First-principles data

Q: What does SOGGA give for Cu3Au-type VIr3?
A: The average volume per atom is 13.6 Å³/atom.
In experiments on VIr3 (Pm-3m), the volume is 13.83 Å³/atom (diffraction).

Task: estimate the r²SCAN result for Hf5VSb2 in I4/mcm.
Answer: heat of formation -0.43 eV atom⁻¹

Task: estimate the GGA-PBEsol result for In2GaAl3P6 in C222.
Answer: longitudinal sound velocity v_l (polycrystalline) 6.126 km/s, polycrystalline transverse sound velocity 3.392 km/s and Debye temperature from elastic constants 402.1 K

Task: estimate the r2SCAN+rVV10 result for amorphous Sb48Ga8Te44 (remark: a learned potential made the glass).
Answer: isochoric specific heat capacity from harmonic phonons at 100 K 0.171 J/(g K), isochoric specific heat capacity from harmonic phonons at 150 K 0.189 J/(g K), isochoric specific heat capacity from harmonic phonons at 200 K 0.197 J/(g K), isochoric specific heat capacity from harmonic phonons at 250 K 0.200 J/(g K), isochoric specific heat capacity from harmonic phonons at 300 K 0.202 J/(g K) and isochoric specific heat capacity from harmonic phonons at 400 K 0.205 J/(g K)